Experimentally, unstrained AgGaO2 (α, delafossite, R-3m) has a band gap of 2.38 eV.
Task: estimate the BLYP+D3(BJ) result for α-silver gallate (R-3m, no. 166) (uniaxial [1-100] strain of +3%, laterally clamped).
Answer: calculated band-gap energy 0.48 eV

Q: What does r2SCAN give for Pt4 Rh3 Zn2 (C2/m, no. 12)?
A: The volume is 14.3 Å³ per atom.

Task: estimate the SevenNet-0 (machine-learned potential) result for Pb1 Ta1 W2 (Ama2, no. 40) (remark: doubtful: it relaxed to a cell whose proportions differ from the given one's by over 8%).
Answer: lowest ω_opt(Γ) (< 0 if imaginary) -30.31 cm-1

Q: What does r²SCAN+rVV10 give for BaEuI4 (C2/c)?
A: The E_hull is 37 meV per atom, the cohesive energy per atom is 3.68 eV/atom, the density is 4.89 g/cm^3 and the E_form (SOC) is -1.919 eV/atom.

Task: estimate the r²SCAN+rVV10 result for a film of rhombohedral MgTiO3(01-12) on rhombohedral Cr2O3(01-12), coincidence cell 2.
Answer: work of separation W_sep 3.30 J m⁻², shortest film–substrate distance 1.94 Å and interfacial dipole -0.388 eV

Q: What does r²SCAN+rVV10 give for Ag2 Ge1 Mn1 Te4 (Pmn21, no. 31)?
A: The average Bader volume of Ag is 25.0 Å³, the average Bader volume of Mn is 17.5 Å³, the average Bader volume of Ge is 20.6 Å³ and the average Bader volume of Te is 39.4 Å³.

Measurements on Ag2F (P-3m1) find a formation enthalpy of -211 kJ/mol (298.15 K).
Q: What does r2SCAN give for anti-CdI2-type disilver monofluoride?
A: The ΔHf is -0.85 eV/atom.

Q: What does HSE06 give for Br4 Cs1 Fe1 K1 (P-1, no. 2)?
A: The calculated band-gap energy is 3.56 eV.

Task: estimate the HSE03 result for Pd2 V1 Zn1(110) surface (P4/mmm, no. 123) (3.9 Å thick film).
Answer: density of electronic states g(E) within roughly 0.2 eV on either side of the Fermi level 0.848 states/eV per atom

Task: estimate the r2SCAN result for Na2 O1 S2 Ti1 (P21/c, no. 14).
Answer: elastic constant C46 -2.5 GPa

Q: What does HSE06 give for La1 O1 P1 Zn1 (R-3m, no. 166)?
A: The total magnetic moment per atom is 0.00 μ_B/atom.

Q: What does r2SCAN give for Li1 Lu1 O8 W2 (P2/c, no. 13)?
A: The rms vibrational amplitude of W in the a direction at 298 K is 0.067 Å, the rms vibrational amplitude of W in the b direction at 298 K is 0.076 Å, the 298 K rms displacement ⟨u_c²⟩^(1/2) of tungsten atoms is 0.074 Å, the rms vibrational amplitude of O in the a direction at 298 K is 0.091 Å, the rms vibrational amplitude of O in the b direction at 298 K is 0.098 Å and the 298 K rms displacement ⟨u_c²⟩^(1/2) of oxygen atoms is 0.093 Å.

Q: What does r²SCAN+rVV10 with HSE06 band edges give for F on S's site in Ag2SnSe2S (Cmc21)?
A: The ZPL (h⁺ capture at q = 0) is 0.50 eV, the Franck–Condon relaxation energy on hole trapping by the 0 charge state is 0.24 eV, the ⟨ħω⟩ (h⁺ capture, initial q = 0) is 11 meV, the lower bound on the HR factor for hole capture at charge 0 is 22.2 and the classical activation barrier to radiationless hole capture at a centre of charge 0 is 0.07 eV.

Task: estimate the r2SCAN result for Na1 O6 Sb1 Sr3 (R-3c, no. 167).
Answer: elastic constant C11 174 GPa, elastic constant C12 71.4 GPa, elastic constant C13 50.9 GPa, elastic constant C33 195 GPa, elastic constant C44 57.3 GPa and elastic constant C14 -0.3 GPa

Q: What does r²SCAN+rVV10 give for the PtTe/single-layer GaSe contact?
A: The unrelaxed work of separation W_sep is 0.266 J m⁻², the equilibrium interlayer distance deq is 3.56 Å, the WF of the contact is 4.74 eV and the vacuum level with the sheet relative to that without it is -0.0921 eV.

Task: estimate the r2SCAN result for Hf1 Sc3 Si8 (Pmm2, no. 25).
Answer: elastic constant C44 91.7 GPa, elastic constant C55 102 GPa and elastic constant C66 118 GPa

Task: estimate the r²SCAN with HSE06 band edges result for a native Si interstitial (Si(i)) in 6H-carborundum (under the most favorable growth conditions for the defect) (remark: further charges may be stable).
Answer: defect formation energy with EF halfway between the VBM and CBM 7.79 eV

Q: What does r²SCAN+U and HSE06 give for La2FeCrO6 (P21/c)?
A: The band center of the strongest IR absorption is 382 cm-1, the band strength A of the most intense IR absorption is 1140 km/mol, the total infrared absorption intensity is 10628 km/mol and the highest LO frequency of the IR-active modes is 678 cm-1.

Q: What does r²SCAN+U shifted to the HSE06 gap give for La1 O6 U2 (P21, no. 4)?
A: The long-wavelength refractive index is 2.30, the optical permittivity ε_opt is 5.28, the refractive index at 589 nm is 2.79, the long-wavelength refractive-index anisotropy is 0.181, the optical birefringence at 589 nm is 0.617 and the direct absorption edge (α = 1 μm⁻¹) is 1.82 eV.

Task: estimate the HSE06 result for Ge1 Mn2 Pt1 (P4/mmm, no. 123) (under uniaxial strain of -1.2% in the [100] direction) (remark: without LO-TO splitting).
Answer: ω_max(Γ) 239 cm-1

As measured, Ni3(BO3)2 (Pnnm) has a = 4.459, b = 5.396, c = 8.297 Å (diffraction, on the paper's own axes).
Task: estimate the r²SCAN+D3 result for kotoite-type trinickel diborate (remark: D3 may have made this false).
Answer: unit-cell parameter a 4.445 Å, b-axis lattice constant 5.380 Å and cell length c 8.248 Å

Q: What does r2SCAN give for jadeite (NaAlSi2O6) (C2/c, no. 15) (absolute temperature 600 K)?
A: The ω at 50% κph accumulation (100 nm grains) is 126 cm-1 and the ω at 90% κph accumulation (100 nm grains) is 531 cm-1.

Task: estimate the PBEsol result for Cu4 Ti3 (I4/mmm, no. 139) (ε_biax = +2% in the (001) plane, all other strains zero).
Answer: lowest ω_opt(Γ) (< 0 if imaginary) 110.2 cm-1

Q: What does r²SCAN+rVV10 give for Ba1 Cu1 Gd1 S2 Se1 (Cmcm, no. 63)?
A: The total magnetic moment per atom is 0.00 μ_B/atom.

Task: estimate the r2SCAN result for RbKAu2Se2 (P-3m1) (on the lattice of RbKAg2Se2).
Answer: avg. NN distance rNN 2.933 Å and average distance from the Au site to its 3 nearest neighbors 2.627 Å

Q: What does r2SCAN give for Au12 Cu5 Sr2 (R-3m, no. 166)?
A: The bulk resistivity times mean free path along the axis where the product is largest is 20.6 ×10⁻¹⁶ Ω m².

Task: estimate the r2SCAN result for Pd1 Rh1 Sb1 Sc1 (F-43m, no. 216).
Answer: ε2^inter(0.5 eV) 34, ε2^inter(0.75 eV) 24, ε2^inter(1 eV) 15, ε2^inter(1.25 eV) 8.7, ε2^inter(1.5 eV) 19 and ε2^inter(2 eV) 11

Q: What does r2SCAN give for Cu5InO4 (P2/c)?
A: The ΔHf is -0.77 eV/atom.

Task: estimate the r2SCAN result for Nb1 Ru4 Ta5 (C2/m, no. 12).
Answer: ε2^inter(3 eV) 25 and ε2^inter(5 eV) 15

Q: What does HSE06 give for a vacancy of Te next to interstitial H in ZnTe (F-43m) (remark: the host may rearrange around v_Te–H_i(-1); v_Te–H_i can rearrange into a lower defect; v_Te can rearrange into a lower defect)?
A: The association energy (n-type limit, EF = Ec, energy cost of separating the pair) is 1.49 eV.

Task: estimate the r2SCAN result for C4 Ta2 Ti1 V1 (P2/m, no. 10).
Answer: G-modulus 223 GPa, Young modulus 530 GPa, Poisson's ratio ν 0.19, density 10.2 g/cm^3, bulk modulus B 285 GPa and universal anisotropy factor AU 0.04

Q: What does PET-MAD-S 1.6 (machine-learned potential) give for GaAl2B2P5 (R3m) (remark: without LO-TO splitting)?
A: The ω_max(Γ) is 753 cm-1.